First-principles data

[r2SCAN+rVV10] Lu2TlAsSe2 (R-3m): crystal density = 8.32 g/cm^3, energy relative to the most stable decomposition products = 26 meV/atom
[r²SCAN] LiHCl2 (Pmn2_1): atomic volume = 16.9 A^3/atom
[r2SCAN+rVV10] ZnSiSb2 (I-42d): crystal density = 5.16 g/cm^3, energy relative to the most stable decomposition products = 40 meV/atom, E_coh per atom = 3.02 eV atom⁻¹
[PET-MAD, harmonic (on a structure that the potential relaxed and DFT didn't)] MoScC2 (R-3m): minimum optical mode frequency at Γ from a machine-learning force field (MLFF, imaginary modes negative) = -13 cm-1, ω_max(Γ) (MLIP, no LO-TO splitting) = 649 cm-1, lowest phonon frequency at cell-doubling wavevectors from a machine-learning potential (negative if imaginary) = -33 cm-1, imaginary soft-mode frequency from an ML potential (most negative value, 0 if none) = -74 cm-1, highest phonon wavenumber calculated with a machine-learning force field = 649 cm-1
[PBE+U] manganite (HMnO2), P = 16 GPa: total magnetic moment per atom = 0.00 Bohr magnetons per atom
[GGA-PBE] Zn9Cu6Mn2Ce2 (R-3m): atomic volume = 15.4 A^3/atom
[GGA-PBEsol] 3C-silicon carbide, ε_biax = +1% in the (001) plane (remark: without LO-TO splitting): highest phonon wavenumber at q = 0 (without LO–TO splitting) = 777 cm-1; vs lab value: unstrained SiC (3C (zinc blende), F-43m): highest zone-centre phonon = 797.5 cm⁻¹ (292 K, FTIR reflectance)
[r2SCAN+rVV10] TaK3O2F4 (Imm2): formation energy from the elements = -3.10 eV atom⁻¹
[r²SCAN] YAlN2 (P3m1): hole effective mass mh* harmonically averaged over directions = 1.953 mₑ
[the learned potential PET-MAD, at its own relaxed structure and not DFT's] SrPtTe (P213): volume after relaxation with a machine learning potential = 28.15 A^3/atom, MLIP formation energy (MLIP-relaxed structures) = -1.126 eV atom⁻¹, ML-potential decomposition energy (negative if stable, all structures relaxed with the same potential) = 274 meV/atom
[GGA-PBE] platinum: atomic volume = 15.6 A^3/atom; vs lab value: volume = 15.09 Å³/atom (diffraction)
[a learned potential, on a structure that the potential relaxed and DFT didn't] MoNbN3 (P3m1): volume after relaxation with a machine-learning interatomic potential instead of DFT = 9.92 A^3/atom, MLIP formation energy (MLIP-relaxed structure, no DFT relaxation) = -0.555 eV atom⁻¹, MLIP energy above competing phases (MLIP-relaxed structure, no DFT relaxation) = 172 meV/atom
[r²SCAN] Li4P (P-6m2): largest site-resolved magnetic moment = 0.10 μB, magnetisation μ0M = 0.13 T, abs(P(EF)) = 3 %
[GGA-PBE] AlWCAs (P3m1): atomic volume = 16.3 A^3/atom
[GGA-PBE] InGaAsSb (Pmm2), [100], [010] shear strain component = +6.75%: calculated Eg = 0.00 eV
[GGA-PBEsol] U3Rh4Ge4 (Immm): total magnetic moment per atom = 0.00 Bohr magnetons per atom